Calculated properties

Cu5SnSb3 (space group Imm2, No. 44) by DFT (LDA) -> formation energy from the elements 0.05 eV/atom
La3Pu2Sb3 (space group P63/mcm) by DFT-PBE -> crystallographic density Dx 8.35 g/cm3, energy relative to competing phases 89 meV atom⁻¹, cohesive energy per atom 4.30 eV/atom, D(EF) 1.51 per eV per atom
rhombohedral yttrium oxide fluoride by DFT-r2SCAN -> lowest ω_opt(Γ) (< 0 if imaginary) 137.7 cm⁻¹
ordered In0.5Ga0.5N (space group P3m1, No. 156) by DFT-HSE06 -> calculated direct band gap 1.454 eV; vs experiment: In0.5Ga0.5N (alloy, wurtzite, P63mc): band gap 1.75 eV (film, 295 K, optical absorption)
MnNiSbSe (space group P3m1, No. 156) by r²SCAN+rVV10 -> crystallographic density Dx 7.16 g/cm3, energy relative to competing phases 303 meV atom⁻¹, cohesive energy per atom 3.77 eV/atom, D(EF) 0.48 per eV per atom
tolbachite (copper dichloride) by DFT-HSE06 -> calculated E_gap 2.88 eV
CrMoBr6 (space group P42/m, No. 84) by r²SCAN+rVV10 -> cell volume per atom 29.0 Å³/atom
zinc-blende AlAs (space group F-43m) by B3LYP -> calculated E_gap 2.91 eV; vs experiment: band gap 2.15 eV (300 K)
CaMoN2 (space group P63/mmc) by DFT-r2SCAN -> crystallographic density Dx 6.07 g/cm3, energy relative to competing phases -93 meV atom⁻¹, cohesive energy per atom 5.41 eV/atom
cubic SrF2 (space group Fm-3m) by DFT-PBEsol (remark: without LO-TO splitting) -> highest Γ-point phonon frequency 283 cm⁻¹; vs experiment: highest zone-centre phonon 383 cm⁻¹ (fluorite, 300 K)
Nowotny–Juza LiMgAs, P = 10 GPa by LDA+SOC -> cell volume per atom 16.3 Å³/atom
antimony(III) oxide fluoride (space group Pna21, No. 33) by PBE+D3(BJ) -> lowest ω_opt(Γ) (< 0 if imaginary) 48.79 cm⁻¹, mean electronic dielectric constant ε∞ 3.809, long-wavelength refractive index n∞ averaged over polarisation directions 1.952